DFT results

Compound	Symmetry	Case	Method	Remark	Result	experimental value
hexagonal As1 Be1 Li1	P63mc	-	GGA-PBEsol	-	lowest optical phonon at the zone centre (negative if imaginary) 138.7 cm⁻¹; mean lattice thermal conductivity at 300 K 12.09 W/(m K); lattice thermal conductivity across the c axis at 300 K 12.09 W/(m K); lattice thermal conductivity along the c axis at 300 K 12.10 W/(m K); mean lattice thermal conductivity at 300 K with a single isotope of each element 12.16 W/(m K)	-
orthorhombic Ag1 Pt1 Y2	Amm2	-	r²SCAN	metallic, and in good metals electrons carry most of the heat	electronic thermal conductivity by Wiedemann Franz at 300 K 36 W/(m K); bulk over shear modulus 3.26; longitudinal sound speed 3.82 km/s; transverse sound speed 1.78 km/s; mean sound speed 2.01 km/s; Debye temperature 209 K; minimum lattice thermal conductivity 0.50 W/(m K)	-
LaPdGe2	Cmcm	-	r²SCAN	-	formation energy -0.89 eV per atom	-
rhombohedral Co1 O6 Pb2 Te1	R-3	-	GGA-PBEsol	-	volume 12.7 Å³ per atom	Co1 O6 Pb2 Te1 (Fm-3m): volume = 12.82 Å³/atom (diffraction)
chalcopyrite CuGaTe2	-	electron carriers	HSE06 + SOC	-	highest power factor over relaxation time (with a coefficient of at least 100 microvolt per K, 300 K) 8.2 ×10¹⁰ W/(m K² s); highest power factor over relaxation time (with a coefficient of at least 100 microvolt per K, 600 K) 42 ×10¹⁰ W/(m K² s)	-
tetragonal Ba2 Lu1 O6 U1	I4/m	-	HSE	-	calculated least direct gap 4.06 eV	-
C11H17NO3	P1	+1.5% uniaxial strain along [001]	HSE06+BSE	-	binding energy of the lowest direct exciton 2.100 eV; energy of the lowest bright exciton 4.028 eV; refractive index at 589 nm with excitons 1.709	-
rhombohedral Hf1 S3 Se3 Zr2	R3	2D slab, 1 layer	HSE06+BSE	-	binding energy of the lowest direct exciton 0.520 eV; energy of the lowest bright exciton 1.576 eV	-
monoclinic S1 Se1 Ti1	P21/m	-	r2SCAN+rVV10	-	nearest neighbours (Ti–S) 2.41 Å; nearest neighbours (Ti–Se) 2.54 Å	-
F-43m GaAs(110) on Fm-3m K2SiF6(110)	-	-	r2SCAN+rVV10	-	work of separation 0.253 J/m²; shortest distance across 2.33 Å; interface dipole 0.747 eV	-
monoclinic F2 Fe1 N1	C2/m	-	r2SCAN+U+rVV10 and HSE06	-	highest polar longitudinal frequency 497 cm-1	-
monoclinic double perovskite Sr2CaMoO6	-	thulium atom occupying a calcium lattice site, in the growth that favours it most	r2SCAN with HSE06 band edges	further charges may be stable; Its formation energy is below zero at every Fermi level, so either the crystal takes up this defect in bulk, or a competing phase that would limit it isn't listed	formation energy with Fermi level in mid gap -1.62 eV	-
cubic Mg24 Sc5	I-43m	-	r²SCAN	-	electrons per atom (filled shells, Sc 3d) 2.1; band centre from the Fermi level (filled shells, Sc 3d) -0.94 eV	-
triclinic C10H8BrNO2	P-1	-	r2SCAN+rVV10	-	bulk over shear modulus 3.30; longitudinal sound speed 3.26 km/s; transverse sound speed 1.51 km/s; mean sound speed 1.70 km/s; Debye temperature 233 K; minimum lattice thermal conductivity 0.74 W/(m K)	-
tetragonal Cs1 O4 Os1 Tl1	I-4	-	r2SCAN+rVV10	-	hole mass (in the ab plane) 33 m_e; hole mass (along c) 18 m_e	-
cubic As1 Au1 Ba1 Sr1	F-43m	-	r2SCAN+rVV10 and r2SCAN	-	electron Frohlich coupling 0.344; electron polaron binding 6.7 meV; electron polaron mass 0.17 m_e; mean longitudinal polar phonon 19 meV	-
monoclinic Bi2 Cs5 Hg1	C2/c	-	r2SCAN+rVV10	-	energy above hull 48 meV/atom; cohesive energy 1.68 eV/atom; density 5.08 g/cm³; formation energy with spin-orbit coupling -0.477 eV/atom	-
SrNiCu	P-3m1	-	GGA-PBEsol	-	calculated band gap 0.00 eV	-
Sc2Pd2Ga3Ge	Cm	-	r²SCAN	-	plasma frequency 3.40 eV; rms Fermi velocity 5.28 ×10⁵ m/s; resistivity times mean free path 25.0 ×10⁻¹⁶ Ω m²; lowest plasma frequency 2.41 eV; highest plasma frequency 3.82 eV; resistivity times mean free path along best axis 18.6 ×10⁻¹⁶ Ω m²	-
rhombohedral Ag6 Al1	R-3	-	r²SCAN	-	electrons per atom (filled shells, Ag 4d) 9.8; band centre from the Fermi level (filled shells, Ag 4d) -5.00 eV; electrons per atom (filled shells, Al 3p) 2.7; band centre from the Fermi level (filled shells, Al 3p) -3.33 eV	-
orthorhombic Ba1 Li2 P2 Sr1	Imm2	-	MS2	doubtful: it includes the strain energy of another functional's geometry	energy of mixing from LiBaP and LiSrP in the P63/mmc structure 11.83 meV/atom	-
orthorhombic Ca3 Ge1 S4	Pmm2	-	r²SCAN	without LO-TO splitting	highest zone-center phonon frequency 282 cm⁻¹	-
diamond cubic Si	Fd-3m	phosphorus–carbon defect pair (P_Si–C_Si)	HSE	-	binding energy (positive if they attract) (Fermi level at the valence band's top) -0.70 eV; binding energy (positive if they attract) (Fermi level at mid-gap) -0.70 eV; binding energy (positive if they attract) (Fermi level at the conduction band's bottom) 0.10 eV; binding energy (positive if they attract) (between neutral defects) -0.18 eV	-
CaFeRuGe2	I-4m2	-	r²SCAN	-	nearest neighbours (Fe–Ge) 2.45 Å; nearest neighbours (Ru–Ge) 2.45 Å; nearest neighbours (Ca–Ge) 3.11 Å	-